Computed values

formula; system; method; result; experiment
monazite-type yttrium phosphate; -; r2SCAN; "elastic modulus c44 69.0 GPa; elastic modulus c55 63.3 GPa; elastic modulus c66 60.4 GPa; elastic modulus c15 5.5 GPa; elastic modulus c25 -16.2 GPa; elastic modulus c35 -14.8 GPa"; -
Cu3Au-type Pt₃Cr; biaxial ε_∥ = +0.75%, (110) plane; r2SCAN; "D(E) averaged from about 0.2 eV below to about 0.2 eV above E_F 1.263 states/eV per atom; average electron speed at the Fermi level 3.082 10⁵ m/s; spin polarization near the Fermi level 50.14 %; highest spin magnetic moment among all atomic sites 3.202 μB; total energy per atom referenced to zero strain 1.958 meV per atom; average of the two in-plane principal stresses (tension taken as positive) 2.833 GPa"; unstrained Pt3Cr (Pm-3m): ordered moment = 2.88 μB (for Cr, polarized neutron diffraction)